DFT results

1. orthorhombic Li2CaGe (Pmmn): HSE06 calculated energy band gap 0.00 eV
2. cubic zirconia (Fm-3m): PBEsol hole effective mass (harmonic mean over directions) 0.698 mₑ, Voigt–Reuss–Hill shear modulus 110.3 GPa, modulus of elasticity (Hill average) 289.1 GPa, elastic stiffness coefficient c11 548.9 GPa, elastic stiffness coefficient c12 107.2 GPa [experiment: Young's modulus 200 GPa (cubic, ceramic, 293 K), C11 410 GPa (cubic, single crystal), C12 110 GPa (cubic, single crystal); ZrO2 (phase not stated): shear modulus 95 GPa (ceramic, 298 K, dense, CaO-stabilised)]
3. W3Mo (P42/mmc): PBEsol volume per atom 15.9 Å³/atom
4. hexagonal ThCo2Ni3 (P6/mmm): r2SCAN maximum atomic magnetic moment μ_max 1.46 μB, saturation magnetisation μ_0M_s 0.50 T, modulus of the electron spin polarization P(E_F) 58 %, energy advantage of parallel spin alignment over the best alternative arrangement 23 meV per magnetic atom
5. monoclinic Sr2ZrSnO6 (C2/m): PBEsol volume per atom 13.5 Å³/atom
6. SrCu2PdO4 (P42/mmc): r2SCAN volume per atom 11.7 Å³/atom
7. tetragonal Ca2MgTl3 (P4/mmm): PBE calculated density 7.09 g/cm3, energy relative to the most stable decomposition products 28 meV/atom, atomization energy per atom 2.20 eV/atom, density of states at the Fermi energy 0.48 per eV per atom
8. rhombohedral CaY2Se4 (R-3m): HSE06+D3 volume per atom 26.3 Å³/atom
9. vacancy-ordered double perovskite rubidium hexachlorostannate, under an applied pressure of 2 GPa: PBEsol+D3(BJ) calculated energy band gap 2.24 eV [experiment: Rb2SnCl6 (Fm-3m) at ambient pressure: optical gap 4.42 eV (powder, diffuse reflectance)]
10. rhombohedral InAlNSb (R3m): SevenNet-l3i5 (machine-learned potential) lowest Γ-point phonon frequency excluding acoustic modes (imaginary reported as negative) 57.33 cm^-1
11. tetragonal thorium diantimonide (P4/nmm): PBEsol with the coupling to phonons electronic heat capacity coefficient γ_el 3.33 mJ/(mol K²)
12. NbWSe2S2 (P3m1), 4 + 4 superlattice: PBE (remark: doubtful: it includes the strain energy of another functional's geometry) E_f -0.79 eV/atom
13. URu3C (Pm-3m): PBEsol E_f -0.06 eV/atom
14. tetragonal osmium dioxide (P4_2/mnm): rev-vdW-DF2 E_f -1.04 eV/atom [experiment: formation enthalpy -70.4 kcal/mol (298 K)]
15. tetragonal La2AlO3N (P4/nmm): r2SCAN calculated density 6.28 g/cm3, energy relative to the most stable decomposition products 139 meV/atom, atomization energy per atom 6.50 eV/atom
16. GaAlP2 (P3m1), at 4 GPa: PBEsol lowest Γ-point phonon frequency excluding acoustic modes (imaginary reported as negative) 79.59 cm^-1, κ_l,avg (300 K) 52.41 W/m-K, basal-plane (⊥ c) lattice thermal conductivity at room temperature 56.84 W/m-K, phonon thermal conductivity along the c-axis at room temperature 43.57 W/m-K, lattice thermal conductivity (κ_xx + κ_yy + κ_zz)/3 at room temperature with one isotope per element 53.83 W/m-K
17. hexagonal silver chloride (P6_3mc): PBEsol volume per atom 25.4 Å³/atom [experiment: AgCl (Fm-3m): volume 21.33 Å³/atom (diffraction)]
18. monoclinic TaO2(ClO2) (P2_1): r2SCAN+rVV10 volume per atom 14.3 Å³/atom
19. rock-salt magnesium sulfide (Fm-3m), under +3% shear between [110] and [001]: MACE-MPA-0 (machine-learned potential) E_strain 2.709 meV/atom, τ 1.635 GPa
20. tetragonal AgBr5Cl4 (I-4): r2SCAN+rVV10 calculated density 3.78 g/cm3, energy relative to the most stable decomposition products 51 meV/atom, atomization energy per atom 1.76 eV/atom
21. SrCaHf2O6 (Pmn21), species: O2: r2SCAN reaction energy for O2 evolution 11.81 eV per molecule, mass of O2 liberated in step 1 per unit mass of starting material 5.1 %
22. Al4AsP3 (P-4m2): PBEsol lowest Γ-point phonon frequency excluding acoustic modes (imaginary reported as negative) 92.48 cm^-1, mean electronic dielectric constant ε_∞ 8.616, κ_l,avg (300 K) 42.30 W/m-K, basal-plane (⊥ c) lattice thermal conductivity at room temperature 47.59 W/m-K, phonon thermal conductivity along the c-axis at room temperature 31.71 W/m-K, lattice thermal conductivity (κ_xx + κ_yy + κ_zz)/3 at room temperature with one isotope per element 42.30 W/m-K
23. tetragonal CsCa2Br5 (I4/mcm), gap: HSE06: the Bethe-Salpeter equation (on r2SCAN's bands, from HSE06's gap) E_opt (lowest bright exciton, band gap from HSE06) 4.69 eV
24. tetragonal rubidium tetrafluoroborate (I-4): r2SCAN+rVV10 net magnetization 0.00 Bohr magnetons per atom